Computed values

compound	symmetry	case	experimental value	method	volume per atom [Å³ per atom]
tetragonal ScY₂ZnN	P4/mmm	-	-	DFT (r2SCAN)	20
monoclinic YTbSi₂O₇	C2	-	-	DFT (r2SCAN)	13
Hf6Ge	Cmcm	-	-	DFT (r2SCAN)	21
NiPdZn10	Imm2	+0.75% uniaxial strain along [010]	-	MACE-MPA-0 (machine-learned potential)	14
rhombohedral AlSi₂P	R3m	-	-	r2SCAN+rVV10	20
Ag2ZrCl6	R-3	+2% biaxial strain in the (0001) plane	-	PET-MAD-S 1.6+D3(BJ) (machine-learned potential)	25
triclinic Hf₂Mg₂OHF₁₃	P1	-	-	r2SCAN+rVV10	13
monoclinic MgCa₂N₂	C2/m	-	-	MACE-MPA-0 (machine-learned potential)	17
double perovskite Ba2MnWO6	Fm-3m	-	-	r2SCAN+U	14
half-Heusler PdTiGe	-	-	PdTiGe (P-62m): volume = 15.52 Å³/atom (293 K, diffraction)	hybrid DFT (HSE06)	17
orthorhombic Pd₁₄RhSb	Amm2	-	-	DFT (r2SCAN)	15
rhombohedral Zr₄C₃P	R-3m	-	-	PET-OMat-S (machine-learned potential)	14
trigonal Al₃GaN₂P₂	P3m1	-	-	hybrid DFT (HSE06)	15
orthorhombic AuAg₁₂Sb₃	Fmm2	-	-	PET-MAD-S 1.6 (machine-learned potential)	19
tetragonal RhCo₂V₂	P4/mbm	-	-	DFT (r2SCAN)	12
orthorhombic VNb₂Ti₃GeSi₂	Amm2	-	-	DFT (PBEsol)	15
rhombohedral Fe₃Ni	R-3m	-	-	MEAM (force field)	12
monoclinic Y₆As₃PSe₂	C2/m	-	-	DFT (r2SCAN)	24
Cd3Zn2STe4	Cm	-	-	Stillinger-Weber (force field)	30
hexagonal W₆NbKS₁₄	P-6	-	-	r2SCAN+rVV10	23
cubic NiFe₃Si	P2₁3	-	-	DFT (r2SCAN)	12
orthorhombic Ga₃Zn₂Ni₇	Fmmm	-	-	DFT (r2SCAN)	12
triclinic Al₄Cu₁₂Ge₃SiS₂₀	P1	-	-	DFT (r2SCAN)	18
NiAs-type TiS	-	(10-10) in-plane biaxial strain of -0.8%	unstrained TiS (P63/mmc): volume = 15.18 Å³/atom (diffraction)	DFT (LDA)	14
hexagonal Fe₃LaSi₂	P6/mmm	-	-	DFT (r2SCAN)	15
cubic Tl₂SiCl₆	Fm-3m	-	-	DFT (PBEsol)	24
orthorhombic AuFr₄Cl₃	Cmmm	-	-	r2SCAN+rVV10	45
orthorhombic InCdCsF₆	Imma	-	-	DFT (r2SCAN)	19
orthorhombic AlWB	Cmcm	-	-	DFT (r2SCAN)	12
tetragonal Sn₂Pu	I4₁/amd	-	-	DFT (r2SCAN)	26
RbBr	P63/mmc	-	RbBr (Fm-3m): volume = 40.65 Å³/atom (diffraction)	DFT (PBEsol)	40
Pb3Si2O7	R-3c	-	volume = 15.90 Å³/atom (diffraction)	SevenNet-0 (machine-learned potential)	17